| Formula | Symmetry | Case | experiment | Theory | Volume per atom [A^3/atom] |
|---|---|---|---|---|---|
| Al3 B1 N1 P3 | Cm | external pressure of 4 GPa | - | GGA-PBEsol | 15.0 |
| C6H4BrNO | P21/c | - | volume 12.52 Å³/atom (290 K, diffraction) | r²SCAN+rVV10 | 11.6 |
| SrxBa1−xGd2O4 (x = 0.5) | Pnma | random alloy | - | r²SCAN | 15.7 |
| Mg5 Pb1 S1 Se5 | R3 | - | - | HSE06 | 27.3 |
| L12 Mn3Sb | - | - | - | r²SCAN | 16.3 |
| Ag1 S4 Si1 Y1 | P21/m | - | - | r²SCAN | 22.6 |
| LaCe2Y3S6 | C2/m | - | - | r²SCAN | 22.9 |
| Mo1 Nb1 Ti2 | Fm-3m | - | - | rev-vdW-DF2 | 16.3 |
| Pt9 Rh1 Sn2 | P4/mmm | - | - | r²SCAN | 15.9 |
| As1 Mn5 Rh6 | Immm | - | - | r²SCAN | 13.9 |
| Au1 Pt1 Zn2 | P4/mmm | - | - | r²SCAN | 14.9 |
| Ga2 Si1 Sn1 Sr3 | Imm2 | - | - | PET-OMAD-S (machine-learned potential) | 28.0 |
| GeBi2Sb2Te7 | P-3m1 | -0.75% uniaxial strain along [11-20] | - | rev-vdW-DF2 | 32.4 |
| B1 zirconium carbide | - | - | volume 12.98 Å³/atom (298 K, diffraction) | r²SCAN | 13.1 |
| Co2 Hf1 Mg1 | P4/mmm | - | - | r²SCAN | 15.1 |
| Cu2 Hf1 S1 Se1 Te1 | C2/m | - | - | r²SCAN | 22.9 |